Calculated properties

Crystal & Symmetry & System & Method & Remark & Result & measured \\
\hline
WMo2S2Se2Te2 & P3m1 & P3m1 order with 8% unlike pairs & GAM & doubtful: it includes the strain energy of another functional's geometry & relative energy taking the P3m1 atomic ordering with 0% unlike-species pairs as zero -0.456 meV atom⁻¹ & - \\
HfTi2Ni4Sb4 & I-42m & at 300 K & r²SCAN & - & third- to second-order force ratio F3/F2 in percent at classical thermal displacements 14; four-phonon percentage of the total scattering rate of heat-carrying phonons 2; percentage contribution of tunneling to thermal conductivity 1 & - \\
rhombohedral Rb₄SrBr₆ & R3̄c, #167 & - & r²SCAN+rVV10 & - & ⟨V_Bader⟩(Rb) 29.2 Å^3; ⟨V_Bader⟩(Sr) 18.6 Å^3; ⟨V_Bader⟩(Br) 44.2 Å^3 & - \\
hexagonal Mg₄Ir₂SnSi & P6̄m2, #187 & - & r²SCAN & - & number of 5d electrons per iridium atom in filled states 8.5; barycentre of the filled part of the Ir 5d band referenced to the Fermi energy -2.72 eV; number of 5s electrons per tin atom in filled states 1.5; barycentre of the filled part of the Sn 5s band referenced to the Fermi energy -8.26 eV; number of 5p electrons per tin atom in filled states 3.4; barycentre of the filled part of the Sn 5p band referenced to the Fermi energy -3.50 eV & - \\
hexagonal tungsten silicide & - & +2% uniaxial strain along [0001] & r²SCAN & - & length of lattice vector a 4.557 Å; lattice constant c 6.744 Å; mass per unit volume 9.857 g/cm^3; ⟨dNN⟩ 2.594 Å; minimum distance from W to its nearest neighbors 2.610 Å; longest W bond length in the first coordination shell 2.654 Å & unstrained WSi2 (CrSi2 type (C40), P6222): density = 10.12 g/cm³ (X-ray density); unstrained WSi2 (CrSi2 type, hexagonal, P6222): a = 4.614, c = 6.414 Å (300 K) \\
NaZn4As3 & R-3m & - & r²SCAN & - & distance to the convex hull 0.0 meV atom⁻¹; cohesive energy 2.30 eV/atom; mass per unit volume 5.23 g/cm^3 & - \\
orthorhombic CsNa₂H₃ & Immm, #71 & - & PBEsol & - & harmonic mean of the directional hole effective masses 1.004 m_0; GH 11.62 GPa; Young's modulus (Voigt–Reuss–Hill average) 28.37 GPa; νH 0.221; longitudinal sound speed in the polycrystalline material 3.506 km s⁻¹ & - \\
tetragonal La₂MoO₆ & I4₁/acd, #142 & Va_O, site 16e at 0.24 0 0.25 & r²SCAN with HSE06 band edges & further charges may be stable & unpaired electron count at charge +2 0.00; unpaired electron count at charge +1 1 & - \\
cubic K₄NaU₃O₁₂ & Im3̄m, #229 & - & r²SCAN & - & saturation magnetisation μ_0M_s 0.036 T; spin polarisation P(EF) -95 % & - \\
orthorhombic K₂CuVS₄ & Fddd, #70 & - & r²SCAN & - & average volume per atom 24.9 Å³/atom & - \\
La2RhPd3In2 & P3m1 & - & r²SCAN & - & interband ε2 at 3 eV 9.3; interband ε2 at 5 eV 7.0 & - \\
B2 RuAl & Pm-3m & -4.5% uniaxial strain along [111], other dimensions held & vdW-DF-cx & - & D(E) averaged from about 0.2 eV below to about 0.2 eV above EF 0.730 states/eV per atom; average band velocity magnitude at EF 5.903 10⁵ m/s; free-carrier plasma energy averaged over all directions 8.114 eV; in-plane Drude plasma frequency 8.057 eV; ωp ∥ c 8.228 eV; orientationally averaged ρλ figure of merit 5.452 10⁻¹⁶ Ω m² & - \\
α-hafnium metal & - & - & B3LYP & - & average volume per atom 23.1 Å³/atom & volume = 22.35 Å³/atom (diffraction) \\
fluorite plutonia & - & - & r²SCAN & - & formation energy from the elements -3.58 eV/atom & formation enthalpy = -1060 kJ/mol (298.15 K) \\
orthorhombic Zr₆Co₂Ir & Immm, #71 & - & r²SCAN & - & Zr 4d projected DOS at the Fermi level (states/eV per Zr atom) 0.90; Co 3d projected DOS at the Fermi level (states/eV per Co atom) 0.46; Ir 5d projected DOS at the Fermi level (states/eV per Ir atom) 0.23 & - \\
V2AlC & - & (11-20) film, about 7 Å thick (on the ordered crystal's own axes), with Sn for the outermost Al & HISS & - & calculated band gap 0.00 eV & - \\
Pb3Mg2S3Se2 & R3m & - & r²SCAN & - & average volume per atom 24.1 Å³/atom & - \\
monoclinic Ca₈Pd₂Ag & Cm, #8 & - & r²SCAN & - & formation energy from the elements -0.30 eV/atom & - \\
cubic YPdCuSn & F4̄3m, #216 & - & r²SCAN & - & interband ε2 at 3 eV 8.8; interband ε2 at 5 eV 9.6 & - \\
tetragonal Ba₂Hg & I4/mmm, #139 & - & r²SCAN+rVV10 & - & reflectivity (450 nm) 49 %; reflectivity (550 nm) 54 %; reflectivity (633 nm) 60 %; reflectivity (650 nm) 62 % & - \\
rhombohedral Ti₂Pt₂GeSi & R3m, #160 & -2.25% uniaxial strain along [0001] & SevenNet-0 (machine-learned potential) & - & average volume per atom 17.5 Å³/atom & - \\
hexagonal LaPtSb & P6₃/mmc, #194 & - & r²SCAN+SOC & - & formation energy from the elements -1.31 eV/atom & - \\
alpha-quartz silicon(IV) oxide & P3₂21, #154 & (C_O + Cuᵢ) complex & PBE0 & - & binding energy Eb (energy cost of separating the pair) for C_O¹⁺ + Cuᵢ¹⁺ -> (C_O–Cuᵢ)²⁺ 0.26 eV; binding energy Eb (energy cost of separating the pair) for C_O⁰ + Cuᵢ¹⁺ -> (C_O–Cuᵢ)¹⁺ 0.99 eV; binding energy Eb (energy cost of separating the pair) for C_O¹⁻ + Cuᵢ¹⁺ -> (C_O–Cuᵢ)⁰ 2.98 eV; binding energy Eb (energy cost of separating the pair) for C_O²⁻ + Cuᵢ¹⁺ -> (C_O–Cuᵢ)¹⁻ 3.39 eV & - \\
tetragonal K₅AgO₂Po & P4/mmm, #123 & - & LDA & - & lowest zone-center optical phonon frequency (negative if imaginary) 59.50 cm-1 & - \\
trigonal InNpVCl₆ & P3̄1c, #163 & - & r²SCAN+U & - & minimum V–Cl interatomic distance 2.51 Å; minimum Np–Cl interatomic distance 2.76 Å; minimum In–Cl interatomic distance 3.18 Å & - \\
orthorhombic Ba₃In₄Ge₄ & Immm, #71 & - & r²SCAN & - & resistivity–mean free path product along the worst axis 40.8 ×10⁻¹⁶ Ω m² & - \\
trigonal Li₂SnN₂ & P3̄m1, #164 & - & r²SCAN & - & electric field gradient Vzz at N -1.54 ×10²¹ V/m²; EFG asymmetry parameter η at the N site 0.00; absolute value of the nuclear quadrupole coupling constant of nitrogen 0.763 MHz; N NQR frequency ν_NQR (highest line) 0.573 MHz & - \\
tetragonal ScAuSb₂ & P4/nmm, #129 & - & r²SCAN & metallic, and in good metals electrons carry most of the heat & K/μ 3.95; P-wave velocity VP 3.46 km s⁻¹; transverse sound velocity 1.50 km s⁻¹; Debye velocity 1.70 km s⁻¹; T_Debye 179 K; κph,min 0.45 W m-1 K-1 & - \\
K2Mo2O7 & P-1 & - & r²SCAN & - & Fröhlich coupling constant α for electrons 9.65; hole Fröhlich coupling constant 13.8; mean longitudinal optical phonon energy 42 meV & - \\
tilasite (CaMg(AsO₄)F) & - & Hᵢ, in the growth that favours it most & r²SCAN with HSE06 band edges & - & defect formation energy at the valence band maximum (q = +1) -2.29 eV; defect formation energy at the valence band maximum (q = 0) 2.49 eV; defect formation energy at the valence band maximum (q = -1) 6.67 eV & - \\
monoclinic Ti₅Ta₄Nb & C2/m, #12 & - & r²SCAN & - & density of states at the Fermi level 1.42 per eV per atom & - \\
trigonal Hf₂Zr₂O & P3̄m1, #164 & - & HSE06, intrinsic part, bands filled at 300 K & - & spin-Hall conductivity (SHC) at the HSE06 level -40 ħ/e S/cm; σSH (HSE06, spin ∥ spin current) 112 ħ/e S/cm & - \\